[SG4] AuCu2Zn, (100) film, about 8 Å thick, with Pd for the outermost Au: computed bandgap energy = 0.0 eV
[DFT-r2SCAN] CuPd2S4 (Fd-3m): mean Bader effective charge QB of Cu = 0.61 e, mean Bader effective charge QB of Pd = 0.58 e, mean Bader effective charge QB of S = -0.44 e
[r2SCAN+D3(BJ)] orthorhombic PNS2Cl6 (Immm, no. 71): average volume per atom = 23 Å³ per atom
[DFT-HSE06] cubic Y3ScO6 (Ia-3, no. 206), native O interstitial (remark: further charges may be stable): trap level Et − Ev (0/2−) = 2.06 eV, trap depth Ec − Et (0/2−) = 3.31 eV
[r2SCAN + SOC] monoclinic Ag2HgSiSe2S2 (C2, no. 5), holes (remark: The undoped crystal's own electrons and holes change the coefficient by 10 μV/K or more up to 10¹⁸ per cm³ at 600 K and up to 10¹⁹ at 900 K, and the second set's often at heavier doping and lower temperature too. Those values, of which some even have their sign reversed, hang on the gap, and on giving electrons and holes the same relaxation time. r2SCAN usually makes a gap too narrow. HSE06 gives these bands a gap of 1.25 eV): maximum S²σ/τ at 300 K = 9.2 ×10¹⁰ W/(m K² s), maximum S²σ/τ at 600 K = 24 ×10¹⁰ W/(m K² s), maximum S²σ/τ at 900 K = 38 ×10¹⁰ W/(m K² s)
[DFT-r2SCAN] tetragonal RuCu2Ga7 (P4/mnc, no. 128): formation enthalpy = -0.2 eV/atom
[DFT-r2SCAN] cubic K4LaNp3O12 (Im-3m, no. 229): NV (300 K) = 4.7e+20 per cm³, splitting between the top valence band and the next same-spin band = 0.42 eV, separation of the valence-band edges of the two spin channels = 1.31 eV
[PBEsol on HSE06 bands + SOC] wurtzite MgTe (P63mc), electrons: highest phonon energy ħω_max = 36 meV
[r2SCAN+rVV10] triclinic C7H5LaO7S (P-1, no. 2): ΔE_hull = 159 meV/atom, cohesive energy (E_coh) = 5.47 eV/atom, theoretical density = 2.70 g/cm^3
[r2SCAN+rVV10] amorphous C74H26 (mass density 1.792 g cm⁻³) (remark: a learned potential made the glass): Cahill-Pohl lower limit to the thermal conductivity at 300 K = 1.7 W/m-K, Cahill-Pohl minimum thermal conductivity at high temperature = 2.6 W/m-K, longitudinal acoustic (LA) sound velocity vLA = 9.06 km/s, shear wave velocity = 5.21 km/s
[r2SCAN+U] LiMnPaO5 (C2/c): me* at 8° from c = 1.3 mₑ, conduction-band effective mass 8° off the bc-plane normal = 3.7 mₑ
[DFT-r2SCAN] monoclinic Hf6N5 (C2/m, no. 12): theoretical density = 13.67 g/cm^3, formation energy with respect to competing phases = 36 meV/atom, cohesive energy (E_coh) = 7.39 eV/atom, electronic density of states at the Fermi level N(EF) = 0.33 per eV per atom
[r2SCAN+rVV10] tetragonal VP2H8Br6 (I4/m, no. 87): net spin moment = 0.1 μB/atom
[r2SCAN+D3(BJ)-ATM] ZrSn2S3Se3 (P3m1), +1.5% uniaxial strain along [11-20]: computed minimum direct band gap = 1.532 eV
[HSE12] Y2PdMn3Ga4 (P-4m2): density of states N(E) averaged over approximately EF ± 0.2 eV = 0.323 states/eV per atom, spin polarization near the Fermi level = 15.90 %, highest spin moment of any atom = 4.406 μB
[DFT-r2SCAN] rocksaline MgMoN2: mn* parallel to the (001) plane = 0.43 mₑ
[r2SCAN + SOC] monoclinic SrYAgS3 (C2/m, no. 12): intrinsic Seebeck coefficient along the direction of highest electrical conductivity at 900 K = -52 μV K⁻¹, 600 K undoped thermopower along the axis of second-highest σ = -316 μV K⁻¹, 900 K undoped thermopower along the axis of second-highest σ = -255 μV K⁻¹, intrinsic S at T = 600 K along the principal axis with the smallest σ = -1059 μV K⁻¹, intrinsic S at T = 900 K along the principal axis with the smallest σ = -701 μV K⁻¹
[DFT-r2SCAN] tetragonal CaLa2Mg3 (P4/mmm, no. 123), dilute W solute (remark: it replaces Mg; with a chemical potential of -0.23 eV for the replaced atom): solution enthalpy referenced to the pure solute element = 2.16 eV
[r2SCAN+rVV10] film of zinc telluride (100) on gold(I) iodide (001): ideal work of separation = 0.301 J/m^2, shortest distance across the interface = 3.29 angstrom, interface dipole potential = 0.801 eV
[TM] rock salt cadmium selenide, Si at the Se position, sublattice concentration 1/16 (remark: doubtful: the average over energy may be far from the value at the Fermi level itself, and can even change the other way): density of states N(E) averaged over approximately EF ± 0.4 eV = 0.262 states/eV per atom
[DFT-r2SCAN] monoclinic La2GeS5 (P21/c, no. 14): modulus of elasticity in shear = 28.6 GPa, modulus of elasticity in tension = 74.0 GPa, Poisson's coefficient ν = 0.29, theoretical density = 4.41 g/cm^3, bulk modulus under hydrostatic loading = 59.1 GPa, AU = 0.30 [experiment: density 4.55 g/cm³ (monoclinic, La2GeS5 type, X-ray density)]
[r2SCAN+rVV10 with HSE06 band edges] monoclinic SI2O6 (iodosyl sulfate) (C2/c, no. 15), N at the O position, 8f site at (0.22, 0.49, 0.14), in equilibrium with the host's decomposition products: charge-state +1 formation energy (EF at the VB maximum) = 3.33 eV, charge-state 0 formation energy (EF at the VB maximum) = 4.04 eV, charge-state -1 formation energy (EF at the VB maximum) = 5.43 eV
[r2SCAN+rVV10] film of hafnium carbide (100) on ruthenium monosilicide (100) (remark: this method failed a lab check: work of separation): ideal work of separation = 3.59 J/m^2
[r2SCAN+rVV10] tetragonal In2TeSe4 (I4/m, no. 87) (remark: without LO-TO splitting): highest-frequency Γ mode without LO–TO splitting = 244 cm-1
[PBEsol ΔSCF, scaled to measurement] tetragonal SrCa2AlO4F (I4/mcm, no. 140): estimated position of the lowest-energy 4f–5d absorption of trivalent cerium = 3.14 eV
[DFT-PBEsol] rhombohedral Lu2Mn3Fe (R-3m, no. 166): frequency of the lowest Γ-point optical mode (negative values denote imaginary frequencies) = 104.0 cm-1
[DFT-HSE06] rhombohedral NiSi64 (R-3m, no. 166): computed bandgap energy = 0.9 eV
[revPBE+D3] cubic CeSn3 (Pm-3m, no. 221): a-axis length = 4.629 angstrom [experiment: a = 4.72 Å (cubic)]
[r2SCAN+U] YVO3 (Pnma): average atomic basin volume of yttrium from Bader analysis = 12.0 Å³, average atomic basin volume of vanadium from Bader analysis = 7.8 Å³, average atomic basin volume of oxygen from Bader analysis = 12.2 Å³
[DFT-PBE] orthorhombic CdSb (cadmium antimonide) (Pbca, no. 61): a-axis length = 6.606 angstrom, lattice parameter b = 8.395 angstrom, c lattice constant = 8.738 angstrom [experiment: a = 6.471 Å (286 K, on the paper's own axes)]
[DD-RSH-CAM] rhombohedral CdSnF6 (R-3, no. 148), native Cd interstitial (remark: further charges may be stable): trap level Et − Ev (2+/1+) = 8.77 eV, trap depth Ec − Et (2+/1+) = 1.57 eV
[DFT-HSE06] monoclinic KYW: computed smallest direct gap = 5.19 eV, computed band gap with SOC = 5.15 eV, computed SOC-corrected minimum direct gap = 5.17 eV [experiment: band gap 4.3 eV (single crystal)]